nitratine (nitrate of soda) (R-3c) | GGA-PBEsol | a 5.113 Å | c-axis lattice parameter 16.44 Å | mass density 2.275 g/cm^3 | average nearest-neighbor distance 1.488 Å | mean interatomic distance between sodium and its 6 nearest neighbouring atoms 2.395 Å; vs experimental value: a = 5.07, c = 16.829 Å (soda niter (calcite type), 298 K, X-ray diffraction), density = 2.26 g/cm³ (293 to 298 K)
BaMg2Sb2 (P-3m1), +0.8% biaxial strain in the (0001) plane | GGA-PBEsol | a 4.800 Å | c-axis lattice parameter 8.015 Å | mass density 4.459 g/cm^3 | average nearest-neighbor distance 3.016 Å | shortest Sb nearest-neighbour distance 2.897 Å | maximum first-shell bond length around antimony 2.908 Å; vs experimental value: unstrained BaMg2Sb2 (Al2CaSi2 type, P-3m1): density = 4.47 g/cm³ (X-ray density); unstrained BaMg2Sb2 (P-3m1): a = 4.768, c = 8.129 Å (polycrystal, powder X-ray diffraction)